Benchmark for rutile ZnF2 (P42/mnm)

### Formation energy
| source | value | notes |
|---|---|---|
| SevenNet-0 (machine-learned potential) | -2.28 eV/atom | calculated |
| PBE0 | -2.506 eV/atom | calculated |
| r²SCAN-L | -2.437 eV/atom | calculated |
| LDA | -2.615 eV/atom | calculated |
| HSE06+D3 | -2.472 eV/atom | calculated |
| PBEsol | -2.3 eV/atom | calculated |
| B3LYP | -2.595 eV/atom | calculated |
| PET-OMATPES (a learned potential that was trained on r²SCAN), at its own relaxed structure and not DFT's | -2.581 eV/atom | calculated |
| MACE-MPA-0 (a learned potential that was trained on PBE), at its own relaxed structure and not DFT's | -2.293 eV/atom | calculated |
| revPBE | -2.193 eV/atom | calculated |
| r2SCAN | -2.591 eV/atom | calculated |
| LAK | -2.774 eV/atom | calculated |
| HSE06 | -2.499 eV/atom | calculated |
| PBE | -2.293 eV/atom | calculated |
| measured | -764.4 kJ/mol, or -2.641 eV/atom | formation enthalpy, 298 K, fluorine bomb calorimetry |
| measured | -736.4 kJ/mol, or -2.544 eV/atom | formation enthalpy, 298 K |
| measured | -764 kJ/mol, or -2.64 eV/atom | formation enthalpy, tetragonal |
| measured | -179 kcal/mol, or -2.59 eV/atom | formation enthalpy |

### Heat capacity at 300 K
| source | value | notes |
|---|---|---|
| PBEsol | 65.52 J/(K mol ZnF2) | calculated |
| measured | 65.7 J/(mol K) | heat capacity, 298 K |
| measured | 65.65 J/(mol K) | heat capacity, rutile, 298 K |
| measured | 65.73 J/(mol K) | heat capacity, rutile, 296 K |

### Lattice constant c
| source | value | notes |
|---|---|---|
| B3LYP | 3.162 Å | calculated |
| r²SCAN+rVV10 | 3.122 Å | calculated |
| PBEsol | 3.132 Å | calculated |
| LDA | 3.088 Å | calculated |
| vdW-DF3-opt2 | 3.156 Å | calculated |
| PBE0 | 3.141 Å | calculated |
| revPBE+D3 | 3.191 Å | calculated |
| HSE06 | 3.143 Å | calculated |
| vdW-DF2 | 3.236 Å | calculated |
| HSE06+D3 | 3.135 Å | calculated |
| PBE | 3.179 Å | calculated |
| optB88-vdW | 3.167 Å | calculated |
| BLYP | 3.198 Å | calculated |
| r2SCAN | 3.13 Å | calculated |
| measured | 3.133 Å | tetragonal |

### Transverse speed of sound
| source | value | notes |
|---|---|---|
| SevenNet-l3i5 (machine-learned potential) | 2.64 km/s | calculated |
| r2SCAN | 2.75 km/s | calculated |
| PBEsol | 2.694 km/s | calculated |
| PBE | 2.638 km/s | calculated |
| measured | 2.82 km/s | rutile, 296 K, isotropic Hill average from single-crystal elastic constants, ultrasonic pulse |
| measured | 2.818 km/s | rutile, 298 K, Hill average of single-crystal constants, ultrasonic pulse |

### Longitudinal speed of sound
| source | value | notes |
|---|---|---|
| r2SCAN | 5.8 km/s | calculated |
| PBEsol | 5.664 km/s | calculated |
| SevenNet-l3i5 (machine-learned potential) | 5.486 km/s | calculated |
| PBE | 5.395 km/s | calculated |
| measured | 5.737 km/s | rutile, 298 K, Hill average of single-crystal constants, ultrasonic pulse |
| measured | 5.643 km/s | rutile, 296 K, isotropic Hill average from single-crystal elastic constants, ultrasonic pulse |

### Grüneisen parameter at 300 K
| source | value | notes |
|---|---|---|
| PBEsol | 0.738 | calculated |
| measured | 0.97 | - |
| measured | 1.018 | rutile, 298 K |
| measured | 0.969 | rutile, 296 K, thermodynamic, from Hill average bulk modulus, ultrasonic pulse |

### Highest zone-center phonon (calculated without LO-TO splitting)
| source | value | notes |
|---|---|---|
| PBE0 | 513 cm⁻¹ | calculated |
| PBE | 482.6 cm⁻¹ | calculated |
| optB86b-vdW | 502 cm⁻¹ | calculated |
| r²SCAN+rVV10 | 530 cm⁻¹ | calculated |
| r²SCAN, harmonic | 521 cm⁻¹ | calculated |
| PBEsol | 506.6 cm⁻¹ | calculated |
| r2SCAN | 521 cm⁻¹ | calculated |
| HSE06 | 511 cm⁻¹ | calculated |
| r²SCAN+D4 | 526 cm⁻¹ | calculated |
| MACE-MPA-0 (machine-learned potential) | 474.8 cm⁻¹ | calculated |
| BLYP | 471 cm⁻¹ | calculated |
| PBEsol+D3 | 526.1 cm⁻¹ | calculated |
| MS2 | 510 cm⁻¹ | calculated |
| SCAN | 516 cm⁻¹ | calculated |
| measured | 522 cm⁻¹ | rutile, single crystal, B2g mode |

### Shear modulus
| source | value | notes |
|---|---|---|
| revPBE+D3 | 31.1 GPa | calculated |
| optB88-vdW | 33.8 GPa | calculated |
| revPBE | 31.7 GPa | calculated |
| PBEsol | 35.33 GPa | calculated |
| vdW-DF2 | 31.5 GPa | calculated |
| r2SCAN | 37.6 GPa | calculated |
| OFR2 | 29.4 GPa | calculated |
| HSE06 | 38.6 GPa | calculated |
| LAK | 39.9 GPa | calculated |
| PBE0 | 38.8 GPa | calculated |
| PBE | 33.7 GPa | calculated |
| B3LYP | 37.8 GPa | calculated |
| revTPSS | 36.5 GPa | calculated |
| LDA | 34.7 GPa | calculated |
| measured | 39.4 GPa | - |
| measured | 39.37 GPa | rutile, 296 K, Hill average from single-crystal elastic constants, ultrasonic pulse |

### Bulk modulus
| source | value | notes |
|---|---|---|
| HSE06 | 108 GPa | calculated |
| vdW-DF3-opt2 | 108 GPa | calculated |
| revTPSS | 108 GPa | calculated |
| BLYP | 90.4 GPa | calculated |
| r2SCAN | 117 GPa | calculated |
| BLYP, Reuss's bound, as under hydrostatic pressure | 87.7 GPa | calculated |
| PBE0 | 109 GPa | calculated |
| PBE+D3 | 103 GPa | calculated |
| r²SCAN0 | 123 GPa | calculated |
| SCAN | 124 GPa | calculated |
| optB86b-vdW | 107 GPa | calculated |
| PBEsol | 112 GPa | calculated |
| LDA | 128 GPa | calculated |
| optB88-vdW | 107 GPa | calculated |
| measured | 105 GPa | - |
| measured | 110.54 GPa | rutile, 298 K, adiabatic, Hill average of single-crystal constants, ultrasonic pulse |
| measured | 105.2 GPa | adiabatic |

### C12
| source | value | notes |
|---|---|---|
| PBEsol | 99.07 GPa | calculated |
| SCAN | 106 GPa | calculated |
| LAK | 101 GPa | calculated |
| BLYP | 72.5 GPa | calculated |
| revPBE | 62.1 GPa | calculated |
| optB86b-vdW | 96.9 GPa | calculated |
| SevenNet-l3i5 (machine-learned potential) | 83.23 GPa | calculated |
| HSE06+D3 | 103 GPa | calculated |
| LDA | 120 GPa | calculated |
| r²SCAN0 | 110 GPa | calculated |
| PBE0 | 92.8 GPa | calculated |
| vdW-DF3-opt2 | 96.9 GPa | calculated |
| r2SCAN | 105 GPa | calculated |
| PBE | 79 GPa | calculated |
| measured | 91.8 GPa | - |